At the SCAN0 level, Ga₄As₃Bi (#215) shows a calculated energy gap of 1.00 eV.

According to AM05, In₂MgGeN₄ (#82) has a calculated energy gap of 0.86 eV.

According to r2SCAN+U, V₂Sc₄O₉ (#165) has a calculated energy gap of 1.48 eV.

According to r2SCAN, CaPdPb (Pnma) has a calculated energy gap of 0.00 eV.

According to HSE06, HgCd₄S₄Te (#44) has a calculated energy gap of 1.08 eV.

According to HSE06, WAgO₄ (#13) has a calculated energy gap of 1.32 eV.

According to HSE06, Ti₈Gd₇O₂₆ (#1) has a calculated energy gap of 2.09 eV.

According to vdW-DF-cx, scheelite-type WCaO₄ has a calculated energy gap of 4.06 eV.

At the HSE06+D3 level, lacunar spinel V₄GaSe₈ (#216) shows a calculated energy gap of 0.72 eV. Experimentally, it has a band gap of 0.17 eV (cubic lacunar spinel, single crystal, 300 K, infrared reflectivity).

At the HSE06 level, Fe₂Ca₃O₇ (#36) shows a calculated energy gap of 0.00 eV.

According to CAM-B3LYP, zinc-blende GaN (#216) (under uniaxial strain of +0.8% in the [110] direction) has a calculated energy gap of 6.02 eV. In the lab, unstrained GaN (zinc-blende, F-43m) shows a band gap of 3.27 eV (approximate value).

According to HSE06, Sc₂O₃ (#60) has a calculated energy gap of 5.40 eV. Experimentally, Sc2O3 (Ia-3) has a band gap of 5.7 eV.

At the r2SCAN level, SiGa (#38) shows a calculated energy gap of 0.00 eV.

At the HSE06 level, GaCaGeH (#156) shows a calculated energy gap of 0.95 eV.

At the HSE06 level, RbNbAs₂O₈ (#12) shows a calculated energy gap of 4.12 eV.

At the r2SCAN+U level, kaliochalcite (Cu₂KH₃S₂O₁₀) shows a calculated energy gap of 2.41 eV.